Q: What does PBE0 give for Mo2SSeTe2 (P3m1) (-1% biaxial strain in the (0001) plane) (remark: doubtful)?
A: The theoretical minimum direct energy gap is 1.281 eV.

Q: What does PBEsol give for Al2AsSb (P-4m2) (-1.2% uniaxial strain along [001])?
A: The average transverse strain is 0.408 %.

Task: estimate the PBEsol result for ScYN2 (P3m1) (on the lattice of YAlN2) (remark: doubtful).
Answer: orientationally averaged effective hole mass (harmonic average) 1.825 m0

Q: What does MACE-MPA-0+D3(BJ) (machine-learned potential) give for a sheet of claudetite (As2O3) (P21/c) (1 layer)?
A: The cleaving energy is 0.43 J/m^2.

Task: estimate the PBE result for Tl2HfCl6 (I4/m).
Answer: theoretical minimum direct band gap 4.04 eV

Task: estimate the r2SCAN result for Sm3CBi (Pm-3m).
Answer: ΔEf -0.63 eV/atom

Task: estimate the r2SCAN result for RhBa3O5 (P4/mmm).
Answer: ΔEf -2.29 eV/atom

Task: estimate the G0W0 with the Bethe-Salpeter equation (from r²SCAN) result for CdZn(SCN)4 (C2).
Answer: theoretical optical band gap (G0W0-BSE) 4.61 eV, lowest direct excitonic transition energy from G₀W₀ and the Bethe–Salpeter equation 4.61 eV and theoretical Eb of the optical-gap exciton 2.22 eV

Task: estimate the PBEsol result for GaRh2Mg (Fm-3m).
Answer: compression modulus 176 GPa

Task: estimate the HSE06 result for AsF3 (Pna21).
Answer: theoretical energy band gap 6.77 eV

Task: estimate the r2SCAN result for CoMnGe (P4/nmm).
Answer: ΔEf -0.02 eV/atom

Task: estimate the PBE result for Ta4HoC5 (I4/m).
Answer: volume per atom 11.8 Å^3/atom

Task: estimate the PBEsol result for gamma-CuBr (F-43m).
Answer: volume per atom 21.7 Å^3/atom
In the lab, it shows a volume of 23.09 Å³/atom (diffraction).

Task: estimate the r²SCAN result for zinc-doped GaSe (10^16.6 cm⁻³) codoped with oxygen (10^16 cm⁻³) and grown at T = 575 °C with anion share 1.
Answer: log10 of the free hole concentration p in cm⁻³ 16.32 and supersaturation expressed as a chemical potential difference -0.167 eV

Q: What does r²SCAN+rVV10 give for Al2NaKS4 (I-4)?
A: The ΔEf is -1.43 eV/atom.

Q: What does r2SCAN give for CdBeGeSe4 (I-4) (temperature: 300, carriers: holes, doping: 19)?
A: The ratio of POP to total scattering rate for holes in the pristine crystal at room temperature is 89 %, the deformation potential E_def of the valence band is 0.9 eV and the optical dielectric constant (AMSET input) is 6.6.

Q: What does PBEsol give for SnPb2SSe2 (I4mm) (remark: without LO-TO splitting)?
A: The highest optical phonon frequency at Γ is 156 cm^-1.

Q: What does an optimally tuned hybrid (PBE-based, with a spin-orbit correction) give for CsPF6 (Pa-3)?
A: The excess of the minimum direct energy gap over Eg as predicted by the optimally tuned hybrid is 0.06 eV.

Task: estimate the r2SCAN result for AgRbCsSbCl6 (F-43m).
Answer: a-axis lattice constant 10.66 Å

Task: estimate the r2SCAN result for Ni2Mn2AsP (P-4m2).
Answer: calculated density 6.56 g/cc, energy above the lowest-energy combination of other phases 84 meV/atom, cohesive energy 4.11 eV/atom and total density of states (TDOS) at EF 0.27 per eV per atom

Q: What does r2SCAN give for BiCdNa (Pnma)?
A: The calculated density is 6.62 g/cc, the cohesive energy is 1.82 eV/atom and the total density of states (TDOS) at EF is 0.03 per eV per atom.

Q: What does r2SCAN give for FeKO3 (R-3)?
A: The volume per atom is 13.0 Å^3/atom.

Q: What does PBEsol, Reuss's bound at 300 K give for LuLa7 (Fm-3m)?
A: The PBEsol Reuss bulk modulus KR at room temperature is 28.9 GPa.

Q: What does r2SCAN give for Re2NaKN4 (P-3m1)?
A: The ΔEf is -0.38 eV/atom.

Task: estimate the rev-vdW-DF2 result for Bi2IBr (C2/m).
Answer: volume per atom 38.3 Å^3/atom

Q: What does r2SCAN give for AlAuMg (P-62m)?
A: The calculated density is 7.77 g/cc, the energy above the lowest-energy combination of other phases is 38 meV/atom, the cohesive energy is 3.39 eV/atom and the total density of states (TDOS) at EF is 0.33 per eV per atom.

Q: What does AM05 give for TiMo3 (Cmmm)?
A: The volume per atom is 15.3 Å^3/atom.

Task: estimate the PBE result for Be5Ca4B2N8 (P1) (no spin).
Answer: ΔEf -1.05 eV/atom

Q: What does r²SCAN+rVV10 give for Re4Se3S5 (P1)?
A: The magnetization M is 0.00 Bohr magnetons per atom.

Task: estimate the r²SCAN+U+rVV10 result for AlMn4Na5O10 (C2/m).
Answer: calculated density 4.11 g/cc

Task: estimate the r²SCAN+rVV10 result for H2OF3 (P2).
Answer: magnetization M 0.00 Bohr magnetons per atom

Q: What does r2SCAN give for V2RhAlO8 (Cm)?
A: The volume per atom is 11.2 Å^3/atom.